At the r2SCAN level, LiPrSn (P63mc) shows an isochoric heat capacity C_V at T = 50 K of 29.7 J/(mol K), an isochoric heat capacity C_V at T = 100 K of 49.2 J/(mol K), an isochoric heat capacity C_V at T = 200 K of 64.2 J/(mol K), an isochoric heat capacity C_V at T = 298 K of 69.3 J/(mol K), an isochoric heat capacity C_V at T = 600 K of 73.2 J/(mol K) and an isochoric heat capacity C_V at T = 1000 K of 74.4 J/(mol K). According to r2SCAN+U, O′3-type Co2Na3O6Sb has an isochoric heat capacity C_V at T = 50 K of 25 J/(mol K), an isochoric heat capacity C_V at T = 100 K of 95 J/(mol K), an isochoric heat capacity C_V at T = 200 K of 194 J/(mol K), an isochoric heat capacity C_V at T = 298 K of 241 J/(mol K), an isochoric heat capacity C_V at T = 600 K of 282 J/(mol K) and an isochoric heat capacity C_V at T = 1000 K of 293 J/(mol K). At the PET-MAD, harmonic, at constant volume, on a structure that the potential relaxed and DFT didn't level, Al2O5W (P21/c) shows a MLIP harmonic C_V(298 K) of 137.6 J/(mol K). According to PBEsol+DMFT, Fe6GeSiSn (P-6) has a Sommerfeld coefficient γ of 306.18 mJ/(mol K²). According to PBEsol, Cu2O3 (Fdd2) has a lowest q = 0 optical phonon frequency ν_opt (minus sign if imaginary) of 138.9 cm⁻¹, an isotropically averaged linear thermal expansion coefficient (TEC) at 300 K of 5.962 ×10⁻⁶ K⁻¹, a Grüneisen parameter at 300 K of 0.500, a constant-pressure heat capacity (Cp) at 300 K of 94.00 J/(mol K) and a S(298.15 K) of 90.20 J/(mol K). According to PBEsol+DMFT, NiPtRh6 (Cmmm) has a Sommerfeld coefficient γ of 43.720 mJ/(mol K²). According to r2SCAN, BaO2Sn (P21/c) has an isochoric heat capacity C_V at T = 50 K of 31.2 J/(mol K), an isochoric heat capacity C_V at T = 100 K of 55.2 J/(mol K), an isochoric heat capacity C_V at T = 200 K of 78.4 J/(mol K), an isochoric heat capacity C_V at T = 298 K of 88.0 J/(mol K), an isochoric heat capacity C_V at T = 600 K of 96.4 J/(mol K) and an isochoric heat capacity C_V at T = 1000 K of 98.4 J/(mol K). According to r2SCAN, Hf2ZrCo (P4/mmm) has an E_above_hull of 54 meV per atom, an E_coh of 5.95 eV per atom, a density of states at the Fermi level of 0.83 per eV per atom, an unrenormalized Sommerfeld coefficient γ_0 of 7.88 mJ/(mol K²), a mass density of 10.96 g/cm3 and a formation energy E_f calculated with spin–orbit coupling (SOC) of -0.170 eV per atom. At the PBEsol level, rocksalt CZr (Fm-3m) shows an isotropically averaged linear thermal expansion coefficient (TEC) at 300 K of 5.462 ×10⁻⁶ K⁻¹, a Grüneisen parameter at 300 K of 1.585, a constant-pressure heat capacity (Cp) at 300 K of 37.88 J/(mol K) and a S(298.15 K) of 32.68 J/(mol K). When it is measured, the linear thermal expansion coefficient is 6.93 10⁻⁶/K (face-centred cubic), the heat capacity is 38 J/(mol K) and the standard entropy is 33.3 J/(mol K) (298 K). At the r2SCAN level, TiW (P21/m) shows an E_above_hull of 68 meV per atom, an E_coh of 6.31 eV per atom, a density of states at the Fermi level of 1.06 per eV per atom, an unrenormalized Sommerfeld coefficient γ_0 of 5.02 mJ/(mol K²), a mass density of 11.91 g/cm3 and a formation energy E_f calculated with spin–orbit coupling (SOC) of 0.023 eV per atom. At the r2SCAN level, AuMg5Rh (P4/mmm) shows an E_above_hull of 70 meV per atom, an E_coh of 2.85 eV per atom, a density of states at the Fermi level of 0.41 per eV per atom, an unrenormalized Sommerfeld coefficient γ_0 of 6.72 mJ/(mol K²), a mass density of 5.22 g/cm3 and a formation energy E_f calculated with spin–orbit coupling (SOC) of -0.366 eV per atom. According to r2SCAN, NiPTi2 (P21/m) has an E_above_hull of 38 meV per atom, an E_coh of 5.30 eV per atom, a density of states at the Fermi level of 0.61 per eV per atom, an unrenormalized Sommerfeld coefficient γ_0 of 5.76 mJ/(mol K²) and a mass density of 5.55 g/cm3. At the r2SCAN+rVV10 level, As2K8O (P-1) shows an E_above_hull of 69 meV per atom, an E_coh of 2.09 eV per atom, a density of states at the Fermi level of 0.04 per eV per atom, an unrenormalized Sommerfeld coefficient γ_0 of 1.0 mJ/(mol K²) and a mass density of 1.95 g/cm3. According to PBEsol+DMFT, NiSn (P63/mmc) has a Sommerfeld coefficient γ of 2.950 mJ/(mol K²). At the r2SCAN level, InScTe2 (R-3m) shows a S(298.15 K) of 186.24 J/(mol K). According to r2SCAN, CrN (P63/mmc) has an isochoric heat capacity C_V at T = 50 K of 1.4 J/(mol K), an isochoric heat capacity C_V at T = 100 K of 9.0 J/(mol K), an isochoric heat capacity C_V at T = 200 K of 25.4 J/(mol K), an isochoric heat capacity C_V at T = 298 K of 35.2 J/(mol K), an isochoric heat capacity C_V at T = 600 K of 45.4 J/(mol K) and an isochoric heat capacity C_V at T = 1000 K of 48.2 J/(mol K). In the lab, CrN (Fm-3m) shows a heat capacity of 52.4 J/(mol K). At the r2SCAN level, Sc6GeAs2Te3 (C2/m) shows an E_above_hull of 22 meV per atom, an E_coh of 4.79 eV per atom, a density of states at the Fermi level of 0.40 per eV per atom, an unrenormalized Sommerfeld coefficient γ_0 of 11.2 mJ/(mol K²), a mass density of 5.25 g/cm3 and a formation energy E_f calculated with spin–orbit coupling (SOC) of -1.406 eV per atom. At the r2SCAN level, Al20CaCr2 (Fd-3m) shows a vib. entropy (50 K) of 25 J/(mol K), a vib. entropy (100 K) of 131 J/(mol K), a vib. entropy (200 K) of 380 J/(mol K), a vib. entropy (298 K) of 570 J/(mol K), a vib. entropy (600 K) of 948 J/(mol K) and a vib. entropy (1000 K) of 1235 J/(mol K). According to r2SCAN+U, Mg2O6SnV (P1) has a vib. entropy (50 K) of 4 J/(mol K), a vib. entropy (100 K) of 25 J/(mol K), a vib. entropy (200 K) of 91 J/(mol K), a vib. entropy (298 K) of 156 J/(mol K), a vib. entropy (600 K) of 303 J/(mol K) and a vib. entropy (1000 K) of 424 J/(mol K). At the r2SCAN level, NiAl3 with bismuth occupying 7 out of 24 aluminum sites (remark: it fails the test of stability) shows a volume change on formation from the elements of -4.30 %, a heat of formation of -0.1448 eV/atom and an E_hull (compound itself excluded from the hull) of 0.2612 eV/atom. At the r2SCAN level, Sr2ZnUO6 (P21/c) shows a vib. entropy (50 K) of 21 J/(mol K), a vib. entropy (100 K) of 74 J/(mol K), a vib. entropy (200 K) of 175 J/(mol K), a vib. entropy (298 K) of 253 J/(mol K), a vib. entropy (600 K) of 412 J/(mol K) and a vib. entropy (1000 K) of 535 J/(mol K). According to r2SCAN, ordered NiGe0.75Si0.25 (P21/m) has an equilibrium volume at 300 K of 13.10 Å3/atom, a density at 300 K of 7.62 g/cm3, a B_static of 153 GPa, a bulk modulus at 0 K of 150 GPa, a bulk modulus at 300 K of 146 GPa and a Cp at 300 K of 47.2 J/(mol K). According to r2SCAN, ordered Ba0.5Sr1.5Ge (Pmc21) has a vib. entropy (50 K) of 26.1 J/(mol K), a vib. entropy (100 K) of 63.3 J/(mol K), a vib. entropy (200 K) of 110.7 J/(mol K), a vib. entropy (298 K) of 139.5 J/(mol K), a vib. entropy (600 K) of 191.4 J/(mol K) and a vib. entropy (1000 K) of 229.5 J/(mol K). According to r2SCAN, VPd6Au5 (Immm) has an E_above_hull of 0.0 meV per atom, an E_coh of 4.04 eV per atom, a density of states at the Fermi level of 0.41 per eV per atom, an unrenormalized Sommerfeld coefficient γ_0 of 11.5 mJ/(mol K²), a mass density of 14.59 g/cm3 and a formation energy E_f calculated with spin–orbit coupling (SOC) of -0.183 eV per atom. At the r2SCAN level, ferroselite (FeSe2) shows a vib. entropy (50 K) of 3.3 J/(mol K), a vib. entropy (100 K) of 18.0 J/(mol K), a vib. entropy (200 K) of 52.2 J/(mol K), a vib. entropy (298 K) of 78.0 J/(mol K), a vib. entropy (600 K) of 127.5 J/(mol K) and a vib. entropy (1000 K) of 165.0 J/(mol K). As measured, it has a standard entropy of 86.8 J/(mol K) (298.15 K). At the r2SCAN level, BaSrCu2O4 (Amm2) shows an isochoric heat capacity C_V at T = 50 K of 37.6 J/(mol K), an isochoric heat capacity C_V at T = 100 K of 90.4 J/(mol K), an isochoric heat capacity C_V at T = 200 K of 146.4 J/(mol K), an isochoric heat capacity C_V at T = 298 K of 170.4 J/(mol K), an isochoric heat capacity C_V at T = 600 K of 191.2 J/(mol K) and an isochoric heat capacity C_V at T = 1000 K of 196.0 J/(mol K). According to r2SCAN+rVV10, amorphous Bi61Al32Ta7 oxide (remark: a learned potential made the glass) has a vibrational entropy at 300 K of 2.89 k_B per atom and a phonon zero-point energy of 63.5 meV per atom. At the r2SCAN level, NiY2 (Cmc21) shows an E_above_hull of 45 meV per atom, an E_coh of 4.51 eV per atom, a density of states at the Fermi level of 0.97 per eV per atom, an unrenormalized Sommerfeld coefficient γ_0 of 6.87 mJ/(mol K²) and a mass density of 5.35 g/cm3. According to r2SCAN+rVV10, Ba6I3NSe2 (C2/m) has an E_above_hull of 26 meV per atom, an E_coh of 4.09 eV per atom, a density of states at the Fermi level of 0.45 per eV per atom, an unrenormalized Sommerfeld coefficient γ_0 of 12.8 mJ/(mol K²), a mass density of 5.26 g/cm3 and a formation energy E_f calculated with spin–orbit coupling (SOC) of -1.762 eV per atom. According to r2SCAN+rVV10, As2La2Rh (P63/mmc) has an E_above_hull of 50 meV per atom, an E_coh of 5.53 eV per atom, a density of states at the Fermi level of 0.68 per eV per atom, an unrenormalized Sommerfeld coefficient γ_0 of 7.95 mJ/(mol K²) and a mass density of 7.11 g/cm3. At the r2SCAN level, MoP2 (C2/m) shows an E_above_hull of 35 meV per atom, an E_coh of 4.66 eV per atom, a density of states at the Fermi level of 0.22 per eV per atom, an unrenormalized Sommerfeld coefficient γ_0 of 1.53 mJ/(mol K²) and a mass density of 5.97 g/cm3. At the r2SCAN level, MgMnPd14 (P4/mmm) shows an E_above_hull of 8 meV per atom, an E_coh of 4.12 eV per atom, a density of states at the Fermi level of 1.01 per eV per atom, an unrenormalized Sommerfeld coefficient γ_0 of 38.2 mJ/(mol K²) and a mass density of 10.89 g/cm3.